Simulation summary

HoRh<sub>6</sub>Ge<sub>4</sub> (P-6m2)
functional: r2SCAN meta-GGA
real part of the dielectric function at 633 nm: 0.51
imaginary permittivity ε″ at 633 nm: 21

Ca<sub>4</sub>SnO<sub>5</sub> (P2<sub>1</sub>/m)
functional: r2SCAN meta-GGA
calculated density: 3.79 g/cc
E<sub>hull</sub> (compound itself excluded from the hull): 93 meV per atom
E<sub>coh</sub>: 5.37 eV atom⁻¹

MnAl<sub>2</sub>Te<sub>4</sub> (I-42m)
functional: r2SCAN+rVV10
elastic compliance sum S<sub>11</sub> + S<sub>12</sub> at 0 K: 15.4 1/TPa
s<sub>13</sub>(0 K): -7.88 1/TPa
s<sub>33</sub>(0 K): 30.1 1/TPa

Sr<sub>3</sub>Tc<sub>4</sub>O<sub>12</sub> (R-3m), (10-17) surface
functional: r2SCAN meta-GGA
surface energy σ: 1.29 J/m^2

Tl<sub>3</sub>HoSb<sub>2</sub>Se<sub>6</sub> (C2/m)
functional: r2SCAN+rVV10 shifted to the HSE06 gap
remark: 4f levels left out
calculated onset–gap separation (E<sub>onset</sub> − E<sub>gap</sub>): 0.51 eV
threshold energy for direct absorption of 10 per micrometer: 1.88 eV
direct absorption coefficient at 589 nm: 18 per μm
limiting efficiency of a 0.5-micrometre-thick solar cell based on the direct absorption spectrum: 19.6 %

Ag<sub>2</sub>Al<sub>2</sub>Te<sub>3</sub>Se (C2), fluorine atom occupying a selenium lattice site, in the growth that favours it most
functional: r2SCAN+rVV10 with HSE06 band edges
E<sub>form</sub> at the VBM (q = +1): 1.18 eV
E<sub>form</sub> at the VBM (q = 0): 2.65 eV
E<sub>form</sub> at the VBM (q = -1): 3.20 eV

MgSiO<sub>3</sub> post-perovskite (Cmcm)
functional: DFT (PBEsol)
mean atomic volume: 8.2 Å^3/atom
lab value: MgSiO3 (Pbca): volume 10.43 Å³/atom (diffraction)

ScTaC (R-3m)
functional: r2SCAN meta-GGA
enthalpy of formation: -0.56 eV atom⁻¹